Simulation summary

r2SCAN predicts that ZnHf2B2 (Cmmm) has a B p-projected N(EF) of 0.0313 per eV per atom of any kind.
r2SCAN+rVV10 gives CeRaAs2 (R-3m) a distance between the nearest cerium and arsenic atoms of 2.96 Å and a distance between the nearest radium and arsenic atoms of 3.42 Å.
PBEsol predicts that BiIn4 (P-3m1) (remark: doubtful: differences from other cells or methods may come from unequal k-meshes, smearings or other settings) has an electronic DOS in a window of about ±0.4 eV centered on the Fermi energy of 0.454 states/eV per atom.
MGGAC gives Mn2O3 (R-3) an electronic DOS in a window of about ±0.2 eV centered on the Fermi energy of 0.849 states/eV per atom and a largest local magnetic moment (spin contribution) of 3.323 Bohr magnetons. In the lab, Mn2O3 (Pbca) shows an ordered moment of 3.3 μB (for Mn, 2 K, neutron powder diffraction).
r2SCAN gives AlScO3 (R3c) a calculated smallest direct gap of 5.39 eV.
r2SCAN predicts that CsNa2Be6B5O15 (C2) has a calculated Eg of 5.01 eV.
HSE03 predicts that CsAgAsCl6 (C2) (+1% uniaxial strain along [001]) (remark: doubtful: the average over energy may be far from the value at the Fermi level itself, and can even change the other way) has an electronic DOS in a window of about ±0.2 eV centered on the Fermi energy of 0.525 states/eV per atom.
WC predicts that Cu2Ca3O5 (Immm) (remark: doubtful: it includes the strain energy of another functional's geometry) has a formation energy per atom of -2.19 eV atom⁻¹.